Calculations on K$_3$MnO$_3$Se in R3c with r2SCAN meta-GGA yield an enthalpy of formation of -1.72 eV/atom.
Calculations on Ta2Hg in I4/mmm with r2SCAN meta-GGA yield an enthalpy of formation of 0.30 eV/atom.
Calculations on Hf$_3$NbIn$_2$ in Cmmm with r2SCAN meta-GGA yield an enthalpy of formation of -0.21 eV/atom.
Calculations on La$_2$Y$_2$Ag in I4/mmm with r2SCAN meta-GGA yield an enthalpy of formation of -0.12 eV/atom.
With r²SCAN+rVV10, we obtain for In$_2$Ga$_2$AlAs$_2$Sb$_3$ in Cm an enthalpy of formation of -0.27 eV/atom.
Calculations on PH4I in P4/nmm with r²SCAN+rVV10 yield an enthalpy of formation of -0.14 eV/atom. Measurements on it find a formation enthalpy of -16.7 kcal/mol (298 K).
Calculations on C$_3$H$_8$S$_2$ in P2$_1$/c with r²SCAN+D4 yield an enthalpy of formation of -0.13 eV/atom.
Calculations on Mg$_3$InGaO$_6$ in R3m with GGA-PBEsol yield an enthalpy of formation of -2.29 eV/atom.
With r²SCAN+U, we obtain for Cs$_3$Ac$_3$PuO$_8$ in R$\bar{3}$m an enthalpy of formation of -2.94 eV/atom.
With vdW-DF-cx, we obtain for spinel ZnCr$_2$O$_4$ an enthalpy of formation of -1.96 eV/atom. Experiment gives ZnCr2O4 (Fd-3m) a formation enthalpy of -1539 kJ/mol (third-law analysis of published high-temperature equilibria).
With vdW-DF2, we obtain for CuP$_2$ in P2$_1$/c (remark: it relaxed far from the starting structure) an enthalpy of formation of -0.10 eV/atom. Experiment gives CuP2 (P21/c) a formation enthalpy of -121 kJ/mol (298 K).
Calculations on Sr2Pd7 in R-3m with r2SCAN meta-GGA yield an enthalpy of formation of -0.49 eV/atom.
Calculations on BaV$_2$O$_6$ in C222 with r²SCAN+rVV10 yield an enthalpy of formation of -2.88 eV/atom. Experimentally, it has a formation enthalpy of -2282 kJ/mol (298 K).
With r2SCAN meta-GGA, we obtain for WSnO$_4$ in Cmmm an enthalpy of formation of -1.78 eV/atom. Measurements on WSnO4 (phase not stated) find a formation enthalpy of -1163 kJ/mol (298 K).
With r2SCAN meta-GGA, we obtain for Ac$_2$CuO$_4$ in I4/mmm an enthalpy of formation of -2.83 eV/atom.
Calculations on B$_3$PSb$_2$ in P3m1 with OFR2 yield an enthalpy of formation of 0.18 eV/atom.
Calculations on Heusler Ag<sub>2</sub>HoIn with r2SCAN meta-GGA yield an enthalpy of formation of -0.42 eV/atom.
With r2SCAN meta-GGA, we obtain for PdInSn in Fmmm an enthalpy of formation of -0.37 eV/atom.
With r²SCAN+rVV10, we obtain for C8H16CuF6N4O4V in P2/c an enthalpy of formation of -0.85 eV/atom.
Calculations on TaMo$_2$CN$_2$ in Cm with GGA-PBEsol yield an enthalpy of formation of -0.69 eV/atom.
With SG4, we obtain for La4In4SeS in C2/m an enthalpy of formation of -1.11 eV/atom.
With HSE06 hybrid DFT, we obtain for Rh$_2$CoSi in I4/mmm (remark: doubtful: it includes the strain energy of another functional's geometry) an enthalpy of formation of -0.73 eV/atom.
Calculations on YTaO$_4$ in I4$_1$md with rMS-RPBEl (remark: doubtful: it includes the strain energy of another functional's geometry) yield an enthalpy of formation of -3.01 eV/atom. Experiment gives YTaO4 (M' monoclinic, P2/c) a formation enthalpy of -2067 kJ/mol (powder, 298 K, oxide melt solution calorimetry with literature oxide enthalpies).
With r2SCAN meta-GGA, we obtain for Li$_2$O$_2$ in Pbca an enthalpy of formation of -1.46 eV/atom. Experimentally, Li2O2 (P63/mmc) has a formation enthalpy of -634.3 kJ/mol (298.15 K).